First-principles data

LDA (VWN) run on rhombohedral Bi2Te3 (space group R-3m) finished: calculated minimum direct band gap = 0.345 eV; vs lab value: smallest direct gap 0.18 eV
HSE run on AsAuMg (space group Cmcm, orthorhombic) finished: magnetic moment = 0.00 μB/atom
optB86b-vdW run on As2Ge (space group Pmc21, orthorhombic) finished: atomic volume = 25.0 Å3/atom
DFT-LDA run on AlLi2Pd (space group F-43m, cubic) finished: elastic modulus C44 = 57.51 GPa, Poisson's ratio from the Hill-averaged bulk and shear moduli = 0.309, vL (polycrystal) = 5.297 km s⁻¹, transverse wave speed cT in a polycrystalline solid = 2.787 km s⁻¹, Debye temperature derived from elastic moduli = 391.3 K
PET-OMAD-S (machine-learned potential) run on hexagonal close-packed Lu finished: atomic volume = 27.0 Å3/atom; vs lab value: volume 29.69 Å³/atom (diffraction)
r²SCAN run on Ca4O5Sr (space group C2/m, monoclinic) finished: volumetric mass density = 3.77 g/cm³, decomposition energy (negative if stable) = 20 meV per atom, cohesive energy = 5.58 eV per atom
r²SCAN run on CaCo2Lu2 (space group R-3m, rhombohedral) finished: enthalpy of formation = -0.08 eV per atom
r2SCAN+rVV10 run on Lu2Cd3Sn3 (space group R-3m) finished: solar absorption efficiency of a flat surface = 27 %, localized surface plasmon resonance quality factor −ε1/ε2 at 633 nm = 0.66, spectral reflectance at 633 nm = 73 %, daylight transmittance at a film thickness of 10 nm = 18 %, 633 nm reflectivity contrast between light polarizations = 4 points, average interband ε2 from 800 to 2500 nm = 59.9
r²SCAN run on AsNiP (space group P213, cubic) finished: atomic volume = 14.6 Å3/atom
PET-OMat-S (machine-learned potential) run on N3Na (space group C2/m, monoclinic) finished: atomic volume = 15.1 Å3/atom
PET-MAD-S 1.6 (machine-learned potential) run on hexagonal B2Ta, -3.6% [11-20] uniaxial strain finished: atomic volume = 9.0 Å3/atom; vs lab value: unstrained B2Ta (P6/mmm): volume 8.81 Å³/atom (diffraction)
GGA-PBEsol run on Be (space group P63/mmc, hexagonal), external pressure of 1.5 GPa finished: elastic modulus C33 = 391.8 GPa, elastic modulus C44 = 168.6 GPa, Poisson's ratio from the Hill-averaged bulk and shear moduli = 0.058, vL (polycrystal) = 13.38 km s⁻¹, transverse wave speed cT in a polycrystalline solid = 9.162 km s⁻¹, Debye temperature derived from elastic moduli = 1501 K; vs lab value: Be (P63/mmc) at ambient pressure: Poisson's ratio 0.05 (293 K), longitudinal speed of sound 12.89 km/s (isotropic), transverse speed of sound 8880 m/s (293 K); Be (hcp, P63/mmc) at ambient pressure: Debye temperature 1440 K (low-temperature value); Be (hexagonal, P63/mmc) at ambient pressure: C33 336 GPa (single crystal, 298 K, adiabatic), C44 155 GPa (single crystal)